Computed values

SrMn3(P2O7)2 (P21/c); r²SCAN+U; net magnetic moment 0.2 μB/atom
In2GaCrBr6 (R-3); r²SCAN+U+rVV10; net magnetic moment 0.0 μB/atom
VMnIr2 (P4/mmm); r2SCAN; net magnetic moment 0.5 μB/atom
Zn5CN2 (P-4m2); r²SCAN+rVV10; net magnetic moment 0.0 μB/atom
VNi2Si3 (I-42d); PBEsol; net magnetic moment 0.1 μB/atom
Ti3Pd4In2 (P-3m1), (0001)-oriented surface, 8.5 Å film; r2SCAN (remark: doubtful); net magnetic moment 0.0 μB/atom
Lu3Zr4O12 (R3); r2SCAN (remark: the magnetic order is undecided); net magnetic moment 0.1 μB/atom
AgGaCr4S8 (F-43m); r2SCAN; net magnetic moment 0.0 μB/atom
Cd31TeSe24S8 (Cm); HSEsol; net magnetic moment 0.0 μB/atom
cobalt hydroxide (C2/m); r²SCAN+U+rVV10; net magnetic moment 0.0 μB/atom
KV(HPO3)2 (Cmc21); r²SCAN+U; net magnetic moment 0.2 μB/atom
ordered Hf2.5Ti0.5Te2 (Cmmm); r²SCAN+D4; net magnetic moment 0.0 μB/atom
K2Cu2MnCl6 (C2/m); r²SCAN+U+rVV10; net magnetic moment 0.0 μB/atom
HoMnO3 (P63cm); LDA (remark: in its own antiferromagnetic order; 4f moments left out); net magnetic moment 0.0 μB/atom
L12 MnPt3 (Pm-3m); PBEsol; net magnetic moment 1.0 μB/atom; vs experimental value: net moment 1.01 μB/atom (give or take 0.08, on a bulk sample)
NbV2Pd8 (C2/m); r2SCAN; net magnetic moment 0.0 μB/atom
RbLaO2 (R-3m); r2SCAN; net magnetic moment 0.0 μB/atom
PbTiI6 (P-3m1); r2SCAN; net magnetic moment 0.0 μB/atom
SrTi2Ta4N10 (Cm); r2SCAN; net magnetic moment 0.0 μB/atom
Y2CrB6 (Pbam); r2SCAN; net magnetic moment 0.0 μB/atom
NbCr3C4 (Pm-3m), -3% biaxial strain in the (001) plane; PBEsol; net magnetic moment 0.3 μB/atom
Ge2C (P4_2/ncm); r2SCAN; net magnetic moment 0.0 μB/atom
MgMnPd6 (P4/mmm); r2SCAN; net magnetic moment 0.0 μB/atom
Sr2PbTeSe2 (I4/mmm); r²SCAN+rVV10; net magnetic moment 0.0 μB/atom